Computed values

crystal, space group, system, expt., functional, remark, result
tetragonal CrRu₄Ga₂Al(113) surface, P4/mmm, -, -, DFT-r2SCAN, -, surface energy 2.42 J/m²
Ga3AlN4, R3m, "neutral Al-on-Ga antisite (site 2 of 3), 32-atom cell, from the pure elements", -, vdW-DF, doubtful: it includes the strain energy of another functional's geometry, formation energy -2.42 eV
orthorhombic Ag₄AlGa, Pmc2₁, -, -, r2SCAN+SOC, doubtful: it includes the strain energy of another functional's geometry, formation energy -0.01 eV per atom
InMoO4, P-3m1, -, -, r2SCAN+U, has imaginary modes, most imaginary phonon frequency -59 cm-1; highest phonon frequency 980 cm-1
monoclinic C₆H₄BrN₃O₄, P2₁/c, -, "volume = 11.56 Å³/atom (173 K, diffraction)", r2SCAN+rVV10, -, volume 11.0 Å³ per atom
ilmenite-type LN, -, -, "LiNbO3 (R3c): electronic permittivity = 4.5 (single crystal, at 1060 nm, square of refractive index at 1.06 um)", DFT-r2SCAN, -, strongest Raman line 730 cm-1; strongest Raman line percent of area 47; strongest Raman line efficiency 580 ×10⁻⁹ per cm per sr; total Raman efficiency 1200 ×10⁻⁹ per cm per sr; mean electronic permittivity 4.15
Ca3CdO4, Cmmm, (201) surface, -, DFT-r2SCAN, -, surface energy 0.77 J/m²
tetragonal MgBeSe₂, I4̄2d, start: r²SCAN, -, GW (G₀W₀@r2SCAN), -, computed band gap 4.54 eV
tetragonal Mg₂Ag₃, I4/mmm, -, -, DFT-r2SCAN, -, unscreened plasma energy of free electrons 8.02 eV; least unscreened plasma energy over polarisations 7.71 eV; lowest plasmon 7.70 eV; plasmonic quality −ε1/ε2 at 633 nm 2.0; sunlight absorbed by an opaque piece 16 %; daylight through a 10 nm film 37 %
rhombohedral niobium sesquioxide (Nb₂O₃), R3̄, -, -, DFT-r2SCAN, without LO-TO splitting, highest zone-center phonon frequency 717 cm⁻¹
tetragonal ZrCuGeAs, P4/nmm, -, -, DFT-r2SCAN, -, bulk modulus 126 GPa
tetragonal NbFe₂Al, P4/mmm, -, -, DFT-PBEsol, -, bulk modulus 213 GPa
"non-crystalline Se-As-Ge (31 at.% As and 16 at.% Ge, balance Se)", -, -, -, r2SCAN+rVV10, a learned potential made the glass; this method failed its lab check; its conductivities tend to be low, Allen-Feldman thermal conductivity (600 K) 0.149 W/(m K)
CaPdZnSi2, I-4m2, -, -, DFT-r2SCAN, -, bulk modulus 101 GPa
rhombohedral GaSi₂HS, R3m, -, -, r2SCAN+rVV10, -, "band centre from the valence band top (filled shells, H 1s) -4.84 eV; electrons per atom (filled shells, S 3p) 4.5; band centre from the valence band top (filled shells, S 3p) -3.56 eV"
tetragonal Nb₄Ru₅In, P4/mmm, -, -, DFT-r2SCAN, -, unscreened plasma energy of free electrons 3.74 eV; least unscreened plasma energy over polarisations 1.36 eV; lowest plasmon 11.34 eV; sunlight absorbed by an opaque piece 42 %; daylight through a 10 nm film 13 %; width of hyperbolic range 0.00 eV
InN(101̄0) (P6₃mc) deposited on AlN(101̄0) (P6₃mc), -, -, -, r2SCAN+rVV10, -, work of separation 1.92 J/m²; shortest distance across 1.55 Å
C4H8CuF2N2O2, P21/c, -, -, r2SCAN+rVV10, -, elastic constant (C44) 12.8 GPa; elastic constant (C55) 13.4 GPa; elastic constant (C66) 9.6 GPa; elastic constant (C15) -6.8 GPa; elastic constant (C25) -9.6 GPa; elastic constant (C35) -6.3 GPa
monoclinic Ba₄SbAs₃O₁₄, C2/m, -, -, DFT-HSE06, -, computed band gap 2.07 eV
orthorhombic NbNi₃, Pmmn, ε_biax = +1.6% in the (010) plane, -, LDA (VWN), -, density of states within about 0.2 eV of the Fermi level 0.652 states/eV per atom
pyrochlore europium stannate, -, -, -, DFT-HSE06, -, computed band gap 3.05 eV
triclinic Sr₃Ga₄O₉, P1̄, "Sr antisite on the Ga site, 2i site at (0.25, 0.75, 0.44)", -, DFT-HSE06, -, emission width at 300 K (electron capture at charge 0) 0.69 eV
Mg2ZrO4, C2/m, -, -, DFT-PBEsol, -, formation energy -2.99 eV per atom
Sc6TaO12, R-3, -, -, DFT-r2SCAN, -, field gradient Vzz (Sc) -4.02 ×10²¹ V/m²; field gradient's asymmetry (Sc) 0.86; quadrupole coupling size (Sc) 21.4 MHz; highest NQR line (Sc) 4.22 MHz; field gradient Vzz (Ta) 20.3 ×10²¹ V/m²; field gradient's asymmetry (Ta) 0.00
triclinic scandium thiophosphate (ScPS₄), P1̄, -, -, r2SCAN+rVV10, -, mean phonon frequency (Sc) 204 cm-1; mean phonon frequency (P) 408 cm-1; mean phonon frequency (S) 254 cm-1
ZrMoCr, Imma, -, -, DFT-r2SCAN, -, mean spins with what they induce (Cr) 1.29 μB
KAuCd3, Cmcm, -, -, DFT-r2SCAN, -, formation energy -0.19 eV per atom
monoclinic Li₂LaYTe₄, P2/m, -, -, r2SCAN+rVV10, -, energy above hull 23 meV/atom; cohesive energy 4.28 eV/atom; density 5.22 g/cm³; formation energy with spin-orbit coupling -1.546 eV/atom
tetragonal Ag₂CuSbTe₄, I4̄2m, -, -, HISS, doubtful, computed band gap 0.34 eV
non-crystalline silicon zirconium boron oxide (Si₀.₇₅Zr₀.₁₇B₀.₀₈O₁.₉₆), -, -, -, r2SCAN+rVV10, a learned potential made the glass; the cells have voids, density 2.64 g/cm³
VPd3, Pm-3m, "Lu substituting for V, 1 in 8", -, PBEsol+DMFT, -, largest lasting moment of a d shell in the paramagnet 1.744 μB; largest instantaneous moment of a d shell 2.441 μB
monoclinic RbK(NO₃)₂, C2/c, -, -, DFT-r2SCAN, -, highest phonon frequency 1460 cm-1; highest longitudinal phonon frequency at gamma 1460 cm-1; mean phonon frequency 474 cm-1; Debye temperature of the mean phonon frequency 910 K; widest phonon gap 526 cm-1; zero point energy 88.2 meV/atom